Calculated properties

FeCuTmBaO5 [P4mm] by PBEsol, harmonic => vibrational entropy at 298 K (PBEsol) 218.7 J/(mol K), minimum phonon wavenumber over wave vectors that double the unit cell (DFT-PBEsol, negative when imaginary) 51 cm⁻¹, PBEsol wavenumber of the highest mode at q = 0 with no LO-TO correction 610 cm⁻¹, average phonon frequency (PBEsol) 281 cm⁻¹, ZPE (PBEsol) 52.3 meV atom⁻¹, ω_upper/ω_lower for the first phonon band gap (PBEsol, 1 if none) 1
Cu3TeS3Cl [R3m] by PBEsol, harmonic => vibrational entropy at 298 K (PBEsol) 287.2 J/(mol K), minimum phonon wavenumber over wave vectors that double the unit cell (DFT-PBEsol, negative when imaginary) 35 cm⁻¹, PBEsol wavenumber of the highest mode at q = 0 with no LO-TO correction 350 cm⁻¹, average phonon frequency (PBEsol) 174 cm⁻¹, ZPE (PBEsol) 32.4 meV atom⁻¹, ω_upper/ω_lower for the first phonon band gap (PBEsol, 1 if none) 1.24; vs observed: highest zone-centre phonon 359 cm⁻¹ (powder, Raman)
CdTm2Ge2 [P4/mbm] by PBEsol, harmonic => vibrational entropy at 298 K (PBEsol) 200.5 J/(mol K), minimum phonon wavenumber over wave vectors that double the unit cell (DFT-PBEsol, negative when imaginary) 45 cm⁻¹, PBEsol wavenumber of the highest mode at q = 0 with no LO-TO correction 250 cm⁻¹, average phonon frequency (PBEsol) 126 cm⁻¹, ZPE (PBEsol) 23.4 meV atom⁻¹, ω_upper/ω_lower for the first phonon band gap (PBEsol, 1 if none) 1.21
SnCoF6 [R-3] by PBEsol, harmonic => vibrational entropy at 298 K (PBEsol) 203.2 J/(mol K), minimum phonon wavenumber over wave vectors that double the unit cell (DFT-PBEsol, negative when imaginary) 54 cm⁻¹, PBEsol wavenumber of the highest mode at q = 0 with no LO-TO correction 551 cm⁻¹, average phonon frequency (PBEsol) 268 cm⁻¹, ZPE (PBEsol) 49.9 meV atom⁻¹, ω_upper/ω_lower for the first phonon band gap (PBEsol, 1 if none) 1.21